Dy's first electron affinity is 0.015 eV.

Yb has no positive first electron affinity: its atomic anion is unbound.